DFT results

At the r2SCAN level, monoclinic Hf4SnSb7 [Pm, monoclinic] shows an energy above the convex hull of 12 meV per atom, an E_coh per atom of 4.33 eV/atom, an electronic density of states at the Fermi level N(E_F) of 0.27 per eV per atom, a Sommerfeld parameter γ from the bare DOS at E_F of 7.7 mJ/(mol K²), a theoretical density of 9.81 g/cc and a DFT+SOC formation energy of -0.448 eV/atom. According to PBEsol+DMFT, tetragonal KNi2Se2 [I4/mmm, tetragonal] (at 12 GPa) has a Sommerfeld coefficient γ of 14.470 mJ/(mol K²). Experimentally, KNi2Se2 (I4/mmm) has a Sommerfeld coefficient of 44 mJ/(mol K²) (with a mass enhanced only at low temperatures, from 2 to 10 K, by heat capacity, on a powder). At the r2SCAN level, Ag7Au2 [P-62m] shows an energy above the convex hull of 34 meV per atom, an E_coh per atom of 3.01 eV/atom, an electronic density of states at the Fermi level N(E_F) of 0.25 per eV per atom, a Sommerfeld parameter γ from the bare DOS at E_F of 5.31 mJ/(mol K²), a theoretical density of 12.1 g/cc and a DFT+SOC formation energy of -0.020 eV/atom. According to r2SCAN, orthorhombic CaCoPt2Si2 [Cmmm, orthorhombic] has an energy above the convex hull of 53 meV per atom, an E_coh per atom of 5.41 eV/atom, an electronic density of states at the Fermi level N(E_F) of 0.35 per eV per atom, a Sommerfeld parameter γ from the bare DOS at E_F of 4.92 mJ/(mol K²), a theoretical density of 9.71 g/cc and a DFT+SOC formation energy of -0.813 eV/atom. At the r2SCAN level, tetragonal NiPdGe [P4/nmm, tetragonal] shows an isobaric heat capacity at 300 K of 72.3 J/(mol K), a mass-specific heat capacity at 300 K of 0.304 J/(g K) and an electronic heat capacity of 0.3 J/(mol K). At the PBEsol+DMFT level, tetragonal Pd5Ag4 [I4/m, tetragonal] shows a Sommerfeld coefficient γ of 11.898 mJ/(mol K²). At the r2SCAN level, orthorhombic HfZnGa [Imma, orthorhombic] shows an energy above the convex hull of 50 meV per atom, an E_coh per atom of 3.97 eV/atom, an electronic density of states at the Fermi level N(E_F) of 0.48 per eV per atom, a Sommerfeld parameter γ from the bare DOS at E_F of 3.39 mJ/(mol K²), a theoretical density of 10.67 g/cc and a DFT+SOC formation energy of -0.407 eV/atom. At the r2SCAN level, HfTi2Ga4 [I4/mmm] shows an energy above the convex hull of 8 meV per atom, an E_coh per atom of 4.40 eV/atom, an electronic density of states at the Fermi level N(E_F) of 0.61 per eV per atom, a Sommerfeld parameter γ from the bare DOS at E_F of 10.08 mJ/(mol K²), a theoretical density of 8.03 g/cc and a DFT+SOC formation energy of -0.525 eV/atom. At the r²SCAN+rVV10 level, cubic Sr4As2Te [Fd-3m, cubic] shows a constant-volume heat capacity (Cv, 50 K) of 84.7 J/(mol K), a constant-volume heat capacity (Cv, 100 K) of 139.3 J/(mol K), a constant-volume heat capacity (Cv, 200 K) of 164.5 J/(mol K), a constant-volume heat capacity (Cv, 298 K) of 170.1 J/(mol K), a constant-volume heat capacity (Cv, 600 K) of 173.6 J/(mol K) and a constant-volume heat capacity (Cv, 1000 K) of 174.3 J/(mol K). According to r2SCAN, tetragonal RhPd2Pt3 [P4/mmm, tetragonal] has an energy above the convex hull of 1 meV per atom, an E_coh per atom of 5.15 eV/atom, an electronic density of states at the Fermi level N(E_F) of 1.41 per eV per atom, a Sommerfeld parameter γ from the bare DOS at E_F of 19.98 mJ/(mol K²), a theoretical density of 16.68 g/cc and a DFT+SOC formation energy of -0.042 eV/atom. At the r²SCAN+rVV10 level, rhombohedral CuAsBr [R-3m, rhombohedral] shows an energy above the convex hull of 0.0 meV per atom, an E_coh per atom of 3.15 eV/atom, an electronic density of states at the Fermi level N(E_F) of 0.03 per eV per atom, a Sommerfeld parameter γ from the bare DOS at E_F of 0.24 mJ/(mol K²) and a theoretical density of 5.29 g/cc. According to r2SCAN, monoclinic Sc2Hf4Ga3N3 [C2/c, monoclinic] has an energy above the convex hull of 98 meV per atom, an E_coh per atom of 5.99 eV/atom, an electronic density of states at the Fermi level N(E_F) of 0.25 per eV per atom, a Sommerfeld parameter γ from the bare DOS at E_F of 7.0 mJ/(mol K²), a theoretical density of 9.40 g/cc and a DFT+SOC formation energy of -1.286 eV/atom. According to r2SCAN, rhombohedral SnSi7 [R3, rhombohedral] has a lowest Γ-point phonon frequency excluding acoustic modes (imaginary reported as negative) of 109.5 cm⁻¹, a C_p at 300 K of 168.24 J/(mol K) and an entropy at 298.15 K of 186.32 J/(mol K). According to r2SCAN, orthorhombic Cr2CoB2 [Cmmm, orthorhombic] has an energy above the convex hull of 39 meV per atom, an E_coh per atom of 5.12 eV/atom, an electronic density of states at the Fermi level N(E_F) of 0.43 per eV per atom, a Sommerfeld parameter γ from the bare DOS at E_F of 5.10 mJ/(mol K²) and a theoretical density of 6.77 g/cc. According to PBEsol+DMFT, trigonal HfVS2Se2 [P-3m1, trigonal] (on the lattice of HfTaS2Se2) has a Sommerfeld coefficient γ of 24.954 mJ/(mol K²). At the PBEsol+DMFT level, hexagonal Sc6RuSe2 [P-62m, hexagonal] (on the lattice of Sc6RuTe2) shows a Sommerfeld coefficient γ of 21.663 mJ/(mol K²). According to PBEsol, tetragonal CoNi2Al3 [P4/mmm, tetragonal] has a lowest Γ-point phonon frequency excluding acoustic modes (imaginary reported as negative) of 150.6 cm⁻¹, an isotropically averaged linear thermal expansion coefficient (TEC) at 300 K of 10.89 ppm/°C, a mode-averaged Grüneisen parameter at T = 300 K of 1.827, a C_p at 300 K of 136.26 J/(mol K) and an entropy at 298.15 K of 145.32 J/(mol K). According to PBEsol+DMFT, trigonal Nb2C [P-3m1, trigonal] (+3.6% shear strain between [1-100] and [11-20]) has a Sommerfeld coefficient γ of 3.015 mJ/(mol K²). As measured, unstrained Nb2C (orthorhombic) has a Sommerfeld coefficient of 0.84 mJ/(mol K²) (low-temperature specific heat). At the r2SCAN level, monoclinic Cu2AgAu2Ga2 [C2/m, monoclinic] shows an energy above the convex hull of 73 meV per atom, an E_coh per atom of 3.38 eV/atom, an electronic density of states at the Fermi level N(E_F) of 0.25 per eV per atom, a Sommerfeld parameter γ from the bare DOS at E_F of 4.20 mJ/(mol K²), a theoretical density of 11.99 g/cc and a DFT+SOC formation energy of -0.072 eV/atom. At the r²SCAN+U, harmonic, at constant volume level, rhombohedral CuNbO3 [R3c, rhombohedral] shows a harmonic lattice specific heat at T = 298 K at the r²SCAN+U level of 100.5 J/(mol K). According to r2SCAN, orthorhombic Ca3In2Ge3 [Cmcm, orthorhombic] has an energy above the convex hull of 92 meV per atom, an E_coh per atom of 3.37 eV/atom, an electronic density of states at the Fermi level N(E_F) of 0.27 per eV per atom, a Sommerfeld parameter γ from the bare DOS at E_F of 5.04 mJ/(mol K²) and a theoretical density of 4.76 g/cc. At the r2SCAN level, tetragonal Hf4Ru5Sn [P4/mmm, tetragonal] shows an energy above the convex hull of 55 meV per atom, an E_coh per atom of 6.76 eV/atom, an electronic density of states at the Fermi level N(E_F) of 0.13 per eV per atom, a Sommerfeld parameter γ from the bare DOS at E_F of 3.1 mJ/(mol K²), a theoretical density of 13.26 g/cc and a DFT+SOC formation energy of -0.744 eV/atom. According to PBEsol+DMFT, Nb2IrCo [R-3m] has a Sommerfeld coefficient γ of 29.104 mJ/(mol K²). According to r2SCAN, rhombohedral Ba2Nb15O32 [R-3, rhombohedral] has a S_vib(50 K) of 74 J/(mol K), a S_vib(100 K) of 245 J/(mol K), a S_vib(200 K) of 632 J/(mol K), a S_vib(298 K) of 975 J/(mol K), a S_vib(600 K) of 1715 J/(mol K) and a S_vib(1000 K) of 2313 J/(mol K).